Ac6ZnSi2S14 (P3); r2SCAN+rVV10; formation enthalpy: -2.02 eV per atom
C₇H₆CuN₅ (P2₁); HSE06; calculated band-gap energy: 3.19 eV
TiNbPd6 (P4/mmm); r2SCAN with spin–orbit coupling; orbital contribution to the Nb magnetic moment with spins oriented along the c axis: -0.034 Bohr magnetons; μ_orb of Ti (spins ∥ a): -0.004 Bohr magnetons; μ_orb of Nb (spins ∥ a): -0.028 Bohr magnetons
In₂O₇V₂ (Cm), (110)-oriented surface, outermost layer O, subsurface V, from the bulk band edges; HSE06; surface EA: 3.91 eV
Rb2PbBr6 (Fm-3m); r2SCAN+rVV10; V/N: 34.0 Å³ per atom
Hf2C (Fd-3m); r2SCAN; plasma frequency: 2.9 eV; rms Fermi velocity: 0.38 ×10⁶ m/s; ħω_ln: 20 meV; root-mean-square phonon energy ħω_2 weighted by electron–phonon coupling: 36 meV; λ⟨(ħω)²⟩: 230 meV²; median phonon energy weighted by α²F(ω)/ω: 17 meV
SnTe (Pnma); r2SCAN+rVV10; V/N: 32.3 Å³ per atom; vs measured: SnTe (Fm-3m): volume = 31.45 Å³/atom (diffraction)
Cu2MgGeSeS3 (Cm); HSE06; calculated band-gap energy: 1.80 eV
SrMg2Hf2O7 (I4/mmm); r2SCAN; hull distance: 74 meV atom⁻¹; E_coh per atom: 6.54 eV per atom; D_calc: 6.74 g/cm³; formation energy per atom including spin-orbit coupling: -3.387 eV per atom
O₄ScY (Cm), (010)-oriented surface, thickness t = 7.1 Å; HISS; surface ionization potential: 5.91 eV
AuGa₆La (P4/mmm), -1.5% isotropic strain within the (001) plane; r2SCAN; out-of-plane strain ε_⊥ for the (001) orientation: 1.389 %
LaCu2InO4 (P-3m1), -3% biaxial strain in the (0001) plane; PBEsol; V/N: 15.3 Å³ per atom